First-principles data

| crystal | space group | system | functional | calculated band gap E_g [eV] | experiment |
|---|---|---|---|---|---|
| ZnSnO3 | C2/m | (100) surface, 12.6 Å film | GGA-PBE | 0.65 | bulk ZnSnO3 (R-3): band gap = 3.7 eV (powder, optical absorption) |
| As2AuK5 | #194 | - | GGA-PBE | 0.34 | - |